DFT results

At the HSE06+D3(BJ) level, BiZnI (space group Cmcm, #63) (in the ZnSbI lattice) (remark: without LO-TO splitting) shows a top zone-centre optical mode of 217 cm⁻¹.
According to PBEsol, Ti6TeS (space group C2/m, #12) ((2,2) superlattice) has an electronic DOS in a window of about ±0.4 eV centered on the Fermi energy of 0.909 states/eV per atom.
At the r2SCAN-L level, Al3Ru2 (space group I4/mmm, #139) ([100] axis strained by +1.5%, remaining dimensions unchanged) (remark: doubtful: the average over energy may be far from the value at the Fermi level itself, and can even change the other way) shows an electronic DOS in a window of about ±0.2 eV centered on the Fermi energy of 0.251 states/eV per atom.
At the r2SCAN level, Bi6Rh7Y4 (space group Im-3m, #229) shows an Y 4d partial density of states at the Fermi level per eV per Y atom of 0.37, a Rh 4d partial density of states at the Fermi level per eV per Rh atom of 0.62, a Bi 6s partial density of states at the Fermi level per eV per Bi atom of 0.044 and a Bi 6p partial density of states at the Fermi level per eV per Bi atom of 0.25.
At the r2SCAN+rVV10 shifted to the HSE06 gap level, AcIn2RbBr6 (space group R3, #146) shows a long-wavelength limit of the optical refractive index n_∞ of 1.95, a clamped-ion dielectric permittivity ε(∞) of 3.79, a refractive index at a wavelength of 589 nm of 2.03, a birefringence Δn at long wavelengths of 0.023, an optical birefringence at 589 nm of 0.025 and a V_d of 16.
At the PET-OMAD-S (machine-learned potential) level, In2GaAlP4 (space group Pm) (-2% uniaxial strain along [010]) shows a lowest ω_opt(Γ) (< 0 if imaginary) of 48.11 cm⁻¹.
At the r2SCAN+rVV10 level, glassy In20.4Ga10.8Sn4.6Hf2.7O61.5 (remark: a learned potential made the glass; this method failed its lab check; its conductivities tend to be low) shows an Allen–Feldman κ at 600 K of 0.900 W m-1 K-1.
At the r2SCAN with its own U and V level, alpha-cobalt(II) iodide (space group P-3m1, #164) (cell and atomic positions from r²SCAN+U+rVV10) shows a computed electronic band gap of 2.78 eV.
According to r2SCAN with spin–orbit coupling, ScH2Cl (space group R-3m) has a magnitude of the valence-band spin splitting of 0.00 meV, a valence-band spin-splitting coefficient α of 0.00 eV Å, a spin-orbit-induced spin splitting in the conduction band of 0.00 meV and a conduction-band spin-splitting coefficient α of 0.00 eV Å.
At the r2SCAN shifted to the HSE06 gap level, Fr3CuF6 (space group P-1) shows a long-wavelength limit of the optical refractive index n_∞ of 1.63, a clamped-ion dielectric permittivity ε(∞) of 2.65, a refractive index at a wavelength of 589 nm of 1.66, a birefringence Δn at long wavelengths of 0.001, an optical birefringence at 589 nm of 0.001 and a V_d of 28.
At the HSE06 with spin–orbit coupling level, the In0.1875Al0.0625Ga0.75As/In0.125Al0.6875Ga0.1875As heterojunction, (001) orientation, at the in-plane lattice constant of GaAs shows a conduction band offset E_c(In0.125Al0.6875Ga0.1875As) − E_c(In0.1875Al0.0625Ga0.75As) of 0.384 eV, a valence band offset E_v(In0.1875Al0.0625Ga0.75As) − E_v(In0.125Al0.6875Ga0.1875As) of 0.365 eV, a computed E_g(In0.1875Al0.0625Ga0.75As) of 1.12 eV and a computed E_g(In0.125Al0.6875Ga0.1875As) of 1.87 eV.
According to CHGNet 0.3.0 (machine-learned potential), NiFe (space group Pm-3m) has a V/N of 11.5 Å3/atom. When NiFe (P4/mmm) is measured, the volume is 11.49 Å³/atom (diffraction).
According to HSE06, CsBi4Te6 (space group C2/m) has a computed electronic band gap of 0.81 eV. Experiment gives it a band gap of 0.1 eV (approximate value).
According to HSE06, InNaK2I4 (space group P2/m, #10) has a computed electronic band gap of 3.41 eV.
According to r2SCAN, AgVAsO6 (space group C2/c) (at 300 K) has a phonon frequency below which 50% of the heat is carried for a grain size of 100 nm of 82 cm⁻¹ and a phonon frequency below which 90% of the heat is carried for a grain size of 100 nm of 205 cm⁻¹.
According to r2SCAN, Os2ZnSr6O12 (space group C2/m, #12) has a V/N of 14.0 Å3/atom.